Simulation summary

crystal & space group & system & functional & remark & result & lab value \\
\hline
InGaAs₂(100) [zincblende (110)] covered by SrF₂(110), coincidence cell 3 & - & - & r2SCAN+rVV10 with HSE06 band edges & - & valence band offset ΔEv (positive if lower in InGaAs₂) -5.48 eV; conduction band offset ΔEc (positive if lower in InGaAs₂) 3.03 eV & - \\
wolframite-type MnReO₄ & - & - & r2SCAN+U & - & principal EFG component Vzz at the Mn site -2.09 ×10²¹ V/m²; asymmetry parameter η of the Mn EFG tensor 0.93; unsigned quadrupole coupling constant (QCC) of Mn 16.7 MHz; highest Mn NQR frequency 4.47 MHz; principal EFG component Vzz at the Re site -7.74 ×10²¹ V/m²; asymmetry parameter η of the Re EFG tensor 0.73 & - \\
Ac3ZnFe2O9 & P-3m1 & - & r2SCAN+U & - & average volume of zinc atoms by Bader partitioning 7.6 Å³; average volume of iron atoms by Bader partitioning 6.8 Å³; average volume of actinium atoms by Bader partitioning 20.0 Å³; average volume of oxygen atoms by Bader partitioning 11.8 Å³ & - \\
C₃H₉ClN₄O₇ & P1̄ & - & r2SCAN+rVV10 & - & bulk modulus divided by modulus of rigidity 2.23; speed of longitudinal sound waves 4.00 km/s; shear wave velocity 2.12 km/s; mean acoustic wave velocity 2.37 km/s; TD 333 K; κL,min 1.0 W m⁻¹ K⁻¹ & - \\
rutile GeO₂ & P4₂/mnm & nitrogen incorporated on the oxygen sublattice (N(O)) & DFT-HSE06 & - & zero-phonon line for hole capture in charge state -1 2.26 eV; Franck-Condon shift dFC for capture of a hole by a center of charge -1 1.14 eV; mean phonon energy of the q → q + 1 hole-capture transition with q = -1 69 meV; lower bound on the electron–phonon coupling strength (Huang–Rhys S) for hole capture at defect charge -1 16.4; classical activation barrier to radiationless hole capture at a centre of charge -1 0.28 eV; photoluminescence peak energy for radiative recombination of a valence-band hole with the defect in charge state -1 1.12 eV & - \\
Rb₂AgInBr₆ (rubidium silver indium bromide) & P2₁/c & - & r2SCAN+rVV10 & - & electron effective mass along the b axis 0.35 m0; electron m* at 9° relative to the a–b plane normal 0.38 m0; effective electron mass at 9° to the a direction 0.41 m0 & - \\
Ga₅NPAs₃ (010) surface & Imm2 & film thickness 7.6 Å & DFT-PBEsol & - & surface energy per unit area 0.7 J/m2 & - \\
Hf-Ni-Ru compound Hf₃Ni₂Ru & P4/mmm & - & DFT-r2SCAN & - & electronic DOS at the Fermi energy 0.64 per eV per atom & - \\
BaZnGe (barium zinc germanide) & P6̄m2 & - & DFT-PBEsol & - & average volume per atom 26 Å³ per atom & BaZnGe (P63/mmc): volume 27.68 Å³/atom (diffraction) \\
Cs₂Cu₃CoF₁₀ (cesium copper cobalt fluoride) & P1̄ & - & DFT-HSE06 & - & theoretical band gap Eg 3.2 eV & - \\
BaSrMgSi₂O₇ & P2₁ & holes in the valence band & r2SCAN+SOC & The holes are so heavy that they may hop rather than move in bands, which the calculation assumes & thermopower at 900 K for a doping level of 1e+18 cm⁻³ 857 uV/K; thermopower at 900 K for a doping level of 1e+19 cm⁻³ 659 uV/K; thermopower at 900 K for a doping level of 1e+20 cm⁻³ 460 uV/K; thermopower at 900 K for a doping level of 1e+21 cm⁻³ 262 uV/K & - \\
Y-Cu-Ag compound YCuAg₂ & Cmcm & - & DFT-r2SCAN & - & reflectivity (450 nm) 49 %; reflectivity (550 nm) 52 %; reflectivity (633 nm) 60 %; reflectivity (650 nm) 61 % & - \\
ordered MnP₀.₂₅Sb₀.₇₅ & Pm & - & DFT-r2SCAN & doubtful: it relaxed to a cell whose proportions differ from the given one's by over 8% & magnetic moment 1.8 μB/atom & - \\
Mn₃Al₂B₂ (manganese aluminum boride) & Cmmm & - & mTASK & - & average DOS within approximately ±0.2 eV of the Fermi level 0.364 states/eV per atom; spin polarization around the Fermi energy -21.09 %; largest local magnetic moment (spin contribution) 3.297 μ_B & - \\
m-HfO₂ & - & indium-yttrium pair (In(Hf)–Y(Hf)) & DFT-HSE06 & the host may rearrange around In_Hf–Y_Hf(0) & defect magnetic moment μ in the q = 0 state 0 μ_B & - \\
Co-Pd-Pt compound CoPdPt₂ & P4/mmm & - & DFT-r2SCAN & metallic, and in good metals electrons carry most of the heat & bulk modulus divided by modulus of rigidity 2.51; speed of longitudinal sound waves 4.63 km/s; shear wave velocity 2.36 km/s; mean acoustic wave velocity 2.65 km/s; TD 325 K; κL,min 0.89 W m⁻¹ K⁻¹ & - \\
Ba₂MgPt₃Sb₄ (barium magnesium platinum antimonide) & P4̄m2 & - & DFT-HSE06 & - & theoretical band gap Eg 0.0 eV & - \\
brookite TiO₂ & Pbca & +4.5% [100]/[001] shear strain & N12 & - & theoretical band gap Eg 2.4 eV & unstrained TiO2 (brookite, Pbca): band gap 3.2 eV (direct) \\
K₂ZnNiF₆ (potassium zinc nickel fluoride) & Fm3̄m & - & r2SCAN+U & - & electron DOS effective mass 4.3 m0; Nc at 300 K 2.3e+20 per cm³; gap to the next-higher conduction band in the same spin channel 0.22 eV; mh 1.2 m0; DOS effective mass m*_DOS (holes) 2.6 m0; VB effective density of states at 300 K 1.1e+20 per cm³ & - \\
Tl2CaF4 & I4/mmm & - & EV93 & doubtful & hole effective mass (harmonic mean over directions) 2.399 m0 & - \\
BaAl₂P₂ (barium aluminum phosphide) & P2₁/c & - & DFT-r2SCAN & - & mean on-site force constant Φii of Ba 58 N/m; mean on-site force constant Φii of Al 139 N/m; mean on-site force constant Φii of P 133 N/m & - \\
Gd₃Si₅/Si(111) interface, with Pt segregated at the interface & - & - & r2SCAN with HSE06 band edges & this method failed its lab check; 4f levels left out & n-type barrier height 0.19 eV; p-type barrier height 0.93 eV & - \\
Na(110) on MoSi-ended Mo3Si(001) (A15 structure) & - & - & r2SCAN+rVV10 & - & work of separation (WoS) 1.61 J/m2; work of adhesion (capped at twice the metal surface energy) 0.53 J/m2; Young's contact angle 0 degrees; interfacial distance 2.51 Å & - \\
BaAg₂SnSe₄ (barium silver tin selenide) & I222 & fluorine incorporated on the selenium sublattice (F(Se)) & DFT-HSE06 & further charges may be stable & trap level Et − Ev (+/-) 0.18 eV; trap depth Ec − Et (+/-) 0.68 eV & - \\
Li-Ag-Pb compound Li₂AgPb & F4̄3m & - & PBEsol+SOC & - & rms Fermi velocity √⟨v_F²⟩ 0.91 ×10⁶ m/s; Allen–Dynes logarithmically averaged phonon energy 8.2 meV; α²F(ω)/ω-weighted RMS phonon energy 17 meV; λ⟨ω²⟩ 140 meV²; energy below which phonons contribute 50% of the EPC constant λ 5.9 meV; maximum phonon energy 41 meV & - \\
Ru-Rh-Pt compound RuRh₄Pt₄ & I4/mmm & - & DFT-r2SCAN & - & Im ε_inter at ħω = 0.5 eV 228; Im ε_inter at ħω = 0.75 eV 133; Im ε_inter at ħω = 1 eV 84; Im ε_inter at ħω = 1.25 eV 56; Im ε_inter at ħω = 1.5 eV 42; Im ε_inter at ħω = 2 eV 30 & - \\
Zr3Si & Pnma & - & DFT-r2SCAN & - & reflectivity (450 nm) 50 %; reflectivity (550 nm) 53 %; reflectivity (633 nm) 54 %; reflectivity (650 nm) 54 % & - \\
alpha-O & C2/m & at 1.5 GPa & BLYP+D3 & - & average volume per atom 15 Å³ per atom & - \\
C₁₂H₁₈Cd₂Cl₄N₆Te₂ & P1̄ & - & HSE06+D3(BJ) & - & theoretical band gap Eg 2.8 eV & - \\
Li4SmTb3Se8 & R-3m & - & DFT-r2SCAN & - & hole effective mass in the ab plane 1.9 m0; effective mass of holes in the c direction 0.35 m0 & - \\
Ca-Rh-In compound CaRhIn₂ & Cmcm & - & DFT-r2SCAN & - & shear modulus 25.6 GPa; E 68.6 GPa; Poisson's ratio σ 0.34; crystal density 6.97 g/cm3; bulk modulus −V(∂P/∂V) 69.7 GPa; elastic anisotropy index Aᵁ 2.7 & - \\
K2FeP2O7 & P-421m & - & r2SCAN+U & - & TCW -14 K & - \\